Simulation summary

TiAl3-type Ni$_{3}$Ta ((100) in-plane biaxial strain of +2.4%) was studied in PET-OMat-S (machine-learned potential) (remark: without LO-TO splitting), where its highest optical phonon frequency at Γ equals 241 cm^-1.
tetragonal Al$_{2}$GaMn (space group I4/mmm, tetragonal) was studied in HISS (remark: doubtful; without LO-TO splitting), where its highest optical phonon frequency at Γ equals 293 cm^-1.
rhombohedral Zn$_{2}$Hg$_{3}$S$_{4}$Te (space group R3m, rhombohedral) (cell parameters taken from Cd$_{3}$Zn$_{2}$S$_{4}$Te) was studied in PET-MAD-S 1.6 (machine-learned potential) (remark: without LO-TO splitting), where its highest optical phonon frequency at Γ equals 332 cm^-1.
Within PBEsol, rhombohedral CdHgSe$_{2}$ (space group R3m, rhombohedral) (cell parameters taken from HgZnSe$_{2}$) (remark: without LO-TO splitting) is found to have a highest optical phonon frequency at Γ of 222 cm^-1.
orthorhombic MnCa$_{3}$N$_{3}$ (space group Cmcm, orthorhombic) was studied in r2SCAN (remark: without LO-TO splitting), where its highest optical phonon frequency at Γ equals 755 cm^-1.
Within PBEsol+D3(BJ), CdI2-type silicon disulfide (uniaxial [11$\bar{2}$0] strain of -0.5%) (remark: without LO-TO splitting) is found to have a highest optical phonon frequency at Γ of 588 cm^-1. Experimentally, unstrained SiS2 (bulk chain structure of edge-sharing tetrahedra, Ibam) has a highest zone-centre phonon of 630 cm⁻¹ (Raman).
Within LDA, cubic TaAlPb$_{2}$O$_{6}$ (space group Fm$\bar{3}$m, cubic) (remark: without LO-TO splitting) is found to have a highest optical phonon frequency at Γ of 849 cm^-1.
Cu2HgSiSe4 (space group I-42m) (-4.5% biaxial strain in the (001) plane, other dimensions held) was studied in r2SCAN (remark: without LO-TO splitting), where its highest optical phonon frequency at Γ equals 459 cm^-1.
rock-salt NaF (space group Fm-3m) was studied in r2SCAN (remark: without LO-TO splitting), where its highest optical phonon frequency at Γ equals 262 cm^-1. As measured, it has a highest zone-centre phonon of 250.5 cm⁻¹.
Within HSE06, rocksalt cadmium oxide (biaxially strained by +2.4% in the (001) plane, cell otherwise fixed) (remark: without LO-TO splitting) is found to have a highest optical phonon frequency at Γ of 250 cm^-1. In the lab, unstrained CdO (rocksalt, Fm-3m) shows a highest zone-centre phonon of 262 cm⁻¹ (infrared measurements).
orthorhombic In$_{2}$Rh (space group Cmc2$_{1}$, orthorhombic) (uniaxial [001] strain of -1.5%) was studied in HSE06 (remark: without LO-TO splitting), where its highest optical phonon frequency at Γ equals 226 cm^-1.
Within r2SCAN, tetragonal BeCa$_{2}$N$_{2}$ (space group I4/mmm, tetragonal) (remark: without LO-TO splitting) is found to have a highest optical phonon frequency at Γ of 1229 cm^-1.
Within GAM, monoclinic NiP2 (space group C2/c) (+1.5% biaxial strain in the (010) plane) (remark: without LO-TO splitting) is found to have a highest optical phonon frequency at Γ of 471 cm^-1.
rhombohedral Ga$_{5}$PAs$_{3}$Sb (space group R3m, rhombohedral) was studied in r2SCAN (remark: without LO-TO splitting), where its highest optical phonon frequency at Γ equals 360 cm^-1.
Within HSE06, δ-Pd2Al3 (space group P-3m1) (at 3 GPa) (remark: without LO-TO splitting) is found to have a highest optical phonon frequency at Γ of 347 cm^-1.
monoclinic BAl$_{2}$N$_{3}$ (space group Cc, monoclinic) (biaxially strained by +2% in the (100) plane, cell otherwise fixed) was studied in PBEsol (remark: without LO-TO splitting), where its highest optical phonon frequency at Γ equals 824 cm^-1.